Calculated properties

At the rSCAN level, tetragonal Ga₅As₂Bi₃ (#119) (using the Ga₅As₂Sb₃ cell parameters) shows an electronic density of states near the Fermi level (within about 0.2 eV) of 0.028 states/eV per atom.
At the r2SCAN meta-GGA level, rhombohedral Sc₈PSe₃S₃ (#166) shows an ωp of 2.59 eV, a r.m.s. Fermi speed of 3.28 ×10⁵ m/s, a λ × ρ0 of 27.3 ×10⁻¹⁶ Ω m², a lowest Drude plasma frequency of 1.94 eV, a maximum Drude plasma frequency of 2.86 eV and a resistivity scaling figure of merit ρλ for the best axis of 22.4 ×10⁻¹⁶ Ω m².
According to r2SCAN meta-GGA, orthorhombic Mg₅Pt₆Zn (#65) has a real part ε1 of the complex permittivity for 633 nm light of -9.2 and an imaginary part of the dielectric constant at a wavelength of 633 nm of 17.
According to HSE06 fit to orders, Monte Carlo, NiMnIn2O6 (P21/c) has a Curie temperature TC from exchange parameters fitted to HSE06 energies of magnetic configurations of 74 K.
According to r²SCAN+U shifted to the HSE06 gap, FeSn(PO4)2 (P21/m) has a n∞ of 1.73, an electronic part of the relative permittivity (εel) of 3.00, a refractive index at 589 nm of 1.76, an optical birefringence (λ → ∞) of 0.021, a Δn at 589 nm of 0.028 and an absorption threshold for vertical transitions at α = 1 μm⁻¹ of 4.30 eV.
At the HSE06 hybrid DFT level, a (0 1 1)-oriented surface of orthorhombic K₂Na(CO₃)(HCO₃)·2H₂O (#62) (top layer OH, then H, from the bulk band edges) shows an E_vac − E_CBM of -0.44 eV.
At the HSE12 level, cubic BaSrCrTaO₆ (#216) (pressure: 4 GPa) (remark: not the ground state) shows a lowest ω_opt(Γ) (< 0 if imaginary) of 86.63 cm-1.
At the r2SCAN meta-GGA level, orthorhombic Th₂O(PO₄)₂ (#64) shows an average on-site force constant of Th of 329 N/m, an average on-site force constant of P of 1004 N/m and an average on-site force constant of O of 303 N/m.
At the r²SCAN+U level, trigonal YCrTeO₆ (#163) shows a bulk modulus B of 162 GPa.
At the r2SCAN meta-GGA level, HfNbPd (P4/nmm) (on the lattice of HfNbAg) shows a ρ(300 K) of 32.7 μΩ-cm.
At the r2SCAN meta-GGA level, cubic Ru₂CrSb (#225) shows a density of states at the Fermi level with spin-orbit coupling of 0.77 per eV per atom.
According to r²SCAN+rVV10 with HSE06 band edges, a Ga-site vacancy in luzonite-type In₀.₂₅Ga₀.₇₅As has a charge-state transition level (-/+) referenced to the VBM of 0.46 eV, a charge-state transition level (-/+) under the CBM of 0.54 eV, a charge-state transition level (2-/-) referenced to the VBM of 0.48 eV, a charge-state transition level (2-/-) under the CBM of 0.52 eV, a charge-state transition level (3-/2-) referenced to the VBM of 0.64 eV and a charge-state transition level (3-/2-) under the CBM of 0.36 eV.
At the r²SCAN+rVV10 level, hexagonal KSnSb (#186) (calculated at 600 K) shows a third- to second-order force ratio F3/F2 in percent at classical thermal displacements of 29, a % of heat-carrying phonon scattering from 4ph processes of 27 and a percentage of lattice thermal conductivity from wave-like tunnelling of 9.
At the r²SCAN+D3(BJ) level, C18H4F4N4S4 (P-1) (at 4.5 GPa) shows a volume of 10.1 A^3/atom. As measured, C18H4F4N4S4 (P-1) at ambient pressure has a volume of 12.15 Å³/atom (93 K, diffraction).
According to r²SCAN+D3, As₀.₂₅Te₀.₀₉₈Se₀.₆₅₂ glass (remark: a learned potential made the glass) has a ΔE_form of 0.023 eV/atom.
According to r2SCAN meta-GGA, hexagonal Zr₄Ta₃ (#191) has an imaginary part of the interband dielectric function at 0.5 eV of 111, an imaginary part of the interband dielectric function at 0.75 eV of 76, an imaginary part of the interband dielectric function at 1 eV of 58, an imaginary part of the interband dielectric function at 1.25 eV of 35, an imaginary part of the interband dielectric function at 1.5 eV of 30 and an imaginary part of the interband dielectric function at 2 eV of 27.